Simulation summary

[r2SCAN] Li7Si2 (space group R-3m, no. 166): atomic volume = 14 Å³ per atom
[GFN1-xTB (tight binding)] Ga5P4As (space group Imm2, no. 44): modulus of rigidity (Hill average) = 37.42 GPa, isotropic Young's modulus in the Voigt–Reuss–Hill (VRH) scheme = 94.55 GPa
[PET-OMAD-S (machine-learned potential)] rock-salt lanthanum monoselenide (space group Fm-3m, no. 225): bulk modulus K = 86 GPa; vs measured: bulk modulus = 74 GPa (powder, synchrotron X-ray diffraction in a diamond anvil cell)
[HSE06] Ba3Tb2O5Cl2 (space group I4/mmm, no. 139) (remark: 4f levels left out): theoretical smallest direct band-gap energy E_g,dir = 4.98 eV
[PBEsol+DMFT at 600 K with a fixed double counting, paramagnetic] half-Heusler VNiSb, double counting: fixed, kelvin: 600: DMFT spectral gap in the paramagnetic state = 0.0 eV, DMFT quasiparticle mass enhancement m*/m_b = 3.3, linear specific-heat coefficient γ (DMFT, per f.u.) = 101.6 mJ/(mol K²), largest PM-state long-lived site magnetic moment along one axis calculated with DMFT = 2.1 μ_B, max. local √⟨m_z²⟩ (DMFT) = 2.68 μ_B
[r2SCAN, averaged at 300 K] Ag4(PO4)I (space group P21/m): mean hole effective mass m_h* = 1.50 m0
[PBEsol] WNbCSi (space group P3m1, no. 156): minimum optical phonon frequency ω_min at the Γ point (imaginary modes negative) = 159.2 1/cm
[PBE] Ta2TiGe2Si4 (space group C222): mean density of states in a window of roughly ±0.2 eV centred on E_F = 0.252 states/eV per atom
[PBEsol] InAlP2 (space group P3m1): minimum optical phonon frequency ω_min at the Γ point (imaginary modes negative) = 72.22 1/cm, directionally averaged lattice thermal conductivity κ_L at room temperature = 36.90 W m⁻¹ K⁻¹, κ_L perpendicular to c at room temperature = 41.82 W m⁻¹ K⁻¹, κ_L along the c axis at room temperature = 27.06 W m⁻¹ K⁻¹, lattice thermal conductivity (κ_xx + κ_yy + κ_zz)/3 at room temperature with one isotope per element = 37.02 W m⁻¹ K⁻¹
[PBEsol] lithium calcium orthosilicate (space group I-42m, no. 121): minimum optical phonon frequency ω_min at the Γ point (imaginary modes negative) = 189.2 1/cm, directionally averaged lattice thermal conductivity κ_L at room temperature = 7.177 W m⁻¹ K⁻¹, κ_L perpendicular to c at room temperature = 8.072 W m⁻¹ K⁻¹, κ_L along the c axis at room temperature = 5.386 W m⁻¹ K⁻¹, lattice thermal conductivity (κ_xx + κ_yy + κ_zz)/3 at room temperature with one isotope per element = 7.290 W m⁻¹ K⁻¹
[r2SCAN+rVV10] RbPtP (space group P6_3/mmc, no. 194): ΔE_f = -0.6 eV per atom
[r2SCAN] monoclinic CsSnCl3 (space group P21/c): mass density = 3.36 g/cc, energy relative to the most stable decomposition products = -27 meV atom⁻¹, cohesive energy (E_coh) = 3.23 eV per atom; vs measured: density = 3.45 g/cm³ (monoclinic, single crystal, directly measured density)
[r2SCAN+rVV10] Ca5Sb3 (space group Pnma, no. 62): mass density = 3.82 g/cc, energy relative to the most stable decomposition products = -37 meV atom⁻¹, cohesive energy (E_coh) = 3.63 eV per atom
[r2SCAN+rVV10] beta-KBiP2Se6: mass density = 4.82 g/cc, energy relative to the most stable decomposition products = -28 meV atom⁻¹, cohesive energy (E_coh) = 3.17 eV per atom
[r2SCAN+rVV10] Cs4HgTe2I2 (space group I4/mmm): ΔE_f = -1.3 eV per atom
[PET-OMAD-S (machine-learned potential)] MgGa2GeN4 (space group I-4, no. 82): second-order elastic constant C44 = 126.4 GPa, VRH Poisson's ratio = 0.267, longitudinal wave velocity of the polycrystalline aggregate = 7.435 km s⁻¹, transverse sound velocity v_t of the polycrystalline aggregate = 4.191 km s⁻¹, Debye temperature derived from elastic moduli = 614.1 K
[PBE] Y5Fe10Ir3 (space group C2/m, no. 12): theoretical band gap = 0.0 eV
[DD-r2SCANH with spin-orbit coupling] Li13Sb3Te2 (space group C2/m): theoretical band gap = 1.9 eV
[r2SCAN+rVV10] barium dibromide (space group Amm2, no. 38): total magnetic moment per atom = 0.0 Bohr magnetons per atom
[r2SCAN+rVV10] UMnSiN (space group P4/nmm, no. 129): ΔE_f = -0.9 eV per atom
[rev-vdW-DF2] SnZnS2 (space group R3m, no. 160), two-dimensional (2D) nanosheet, 2L: cleavage energy E_cl = 0.3 J m-2
[r2SCAN] chalcopyrite AgGaSe2 (space group I-42d): ε_elec from r2SCAN = 7.77; vs measured: electronic permittivity = 6.8 (298 K)
[r2SCAN+rVV10] h-ZrRuAs: ΔE_f = -1.0 eV per atom
[r2SCAN] RaCaGe (space group Pnma): atomic volume = 35 Å³ per atom